| Crystal | Space group | Method | Remark | Result | measured |
|---|---|---|---|---|---|
| amorphous Hf74Si19Al7 oxide | - | r2SCAN+rVV10 | a learned potential made the glass | phonon entropy at room temperature 2.27 k_B per atom; zero-point energy per atom 75.9 meV/atom | - |
| Cs4SeTe3 | P2/m, #10 | r2SCAN+rVV10, harmonic | - | upper-to-lower edge frequency ratio of the lowest phonon band gap (r2SCAN, 1 if no gap) 1.61; zero-point energy (r2SCAN) 13.4 meV/atom; harmonic vibrational entropy at 298 K from r2SCAN 437.6 J/(mol K) | - |
| Al2O6Sb | P42/mnm, #136 | r2SCAN meta-GGA | - | CV at 50 K 9.9 J/(mol K); CV at 100 K 44.1 J/(mol K); CV at 200 K 115.2 J/(mol K); CV at 298 K 158.4 J/(mol K); CV at 600 K 203.4 J/(mol K); CV at 1000 K 216.9 J/(mol K) | - |
| BeMgS2 | Cm, #8 | r2SCAN meta-GGA | - | 50 K vibrational entropy 4.0 J/(mol K); 100 K vibrational entropy 17.6 J/(mol K); 200 K vibrational entropy 51.6 J/(mol K); 298 K vibrational entropy 81.2 J/(mol K); 600 K vibrational entropy 143.6 J/(mol K); 1000 K vibrational entropy 192.8 J/(mol K) | - |
| titanium diboride (TiB2) | I41/amd, #141 | PBEsol+DMFT | - | coefficient of the T-linear term in the electronic heat capacity 0.312 mJ/(mol K²) | TiB2 (phase not stated): Sommerfeld coefficient = 1.401 mJ/(mol K²) (traces of a second phase) |
| InMoO4 | Cmmm, #65 | r2SCAN+U | - | 50 K vibrational entropy 6.6 J/(mol K); 100 K vibrational entropy 26.4 J/(mol K); 200 K vibrational entropy 72.6 J/(mol K); 298 K vibrational entropy 113.4 J/(mol K); 600 K vibrational entropy 202.8 J/(mol K); 1000 K vibrational entropy 275.4 J/(mol K) | - |
| AsInS3 | Pnma, #62 | r2SCAN+rVV10 | - | CV at 50 K 33.5 J/(mol K); CV at 100 K 70.0 J/(mol K); CV at 200 K 104.0 J/(mol K); CV at 298 K 114.5 J/(mol K); CV at 600 K 122.0 J/(mol K); CV at 1000 K 123.5 J/(mol K) | - |
| P2Ti5 | C2/c, #15 | r2SCAN meta-GGA | - | hull distance 94 meV/atom; E_coh per atom 5.25 eV/atom; N(EF) 0.75 per eV per atom; unrenormalized Sommerfeld coefficient γ0 12.39 mJ/(mol K²); density ρ 4.66 g/cc | - |
| SiZr3 | P42/n, #86 | r2SCAN meta-GGA | - | hull distance 24 meV/atom; E_coh per atom 6.03 eV/atom; N(EF) 1.02 per eV per atom; unrenormalized Sommerfeld coefficient γ0 9.60 mJ/(mol K²); density ρ 6.06 g/cc | - |
| LaRh3Si2 | Imma | ab initio molecular dynamics (r2SCAN, at a learned potential's melting point) | - | AIMD enthalpy change on melting 215.4 kJ/mol; volume expansion on melting ΔV/Vs 8.8 %; volume of the solid at the calculated melting point from ab initio molecular dynamics 17.60 Å^3/atom; AIMD liquid density at the calculated melting point 7.28 g/cc; mean self-diffusion coefficient D of the liquid at the calculated melting temperature from ab initio molecular dynamics 2.5 10⁻⁵ cm²/s; electronic DOS at EF of the melt from ab initio molecular dynamics at the calculated melting temperature 0.56 per eV and atom | - |
| Mn12P5 | I4/m, #87 | r2SCAN meta-GGA | - | hull distance 56 meV/atom; E_coh per atom 3.71 eV/atom; N(EF) 0.39 per eV per atom; unrenormalized Sommerfeld coefficient γ0 15.6 mJ/(mol K²); density ρ 6.46 g/cc | - |
| Na2AlNiO4 | P2/m | PBEsol+DMFT | not the ground state | coefficient of the T-linear term in the electronic heat capacity 43.024 mJ/(mol K²) | - |
| Fe8GaMgTi2 | R3m, #160 | r2SCAN meta-GGA | - | hull distance 82 meV/atom; E_coh per atom 4.35 eV/atom; N(EF) 0.58 per eV per atom; unrenormalized Sommerfeld coefficient γ0 16.4 mJ/(mol K²); density ρ 6.74 g/cc | - |
| Fe4WZn | F-43m, #216 | r2SCAN meta-GGA | - | hull distance 194 meV/atom; E_coh per atom 4.50 eV/atom; N(EF) 0.56 per eV per atom; unrenormalized Sommerfeld coefficient γ0 7.86 mJ/(mol K²); density ρ 10.47 g/cc; ΔEf with SOC 0.193 eV/atom | - |
| Al4CeNi | Cmcm, #63 | r2SCAN meta-GGA | - | hull distance 1 meV/atom; E_coh per atom 4.39 eV/atom; N(EF) 0.53 per eV per atom; unrenormalized Sommerfeld coefficient γ0 7.50 mJ/(mol K²); density ρ 4.80 g/cc | Sommerfeld coefficient = 175.2 mJ/(mol K²) (extrapolated to 0 K, from the heat capacity, on a single crystal) |
| BiMoO8Sc2 | Cmmm, #65 | r2SCAN meta-GGA | - | hull distance 103 meV/atom; E_coh per atom 5.75 eV/atom; N(EF) 0.14 per eV per atom; unrenormalized Sommerfeld coefficient γ0 3.8 mJ/(mol K²); density ρ 5.82 g/cc; ΔEf with SOC -2.485 eV/atom | - |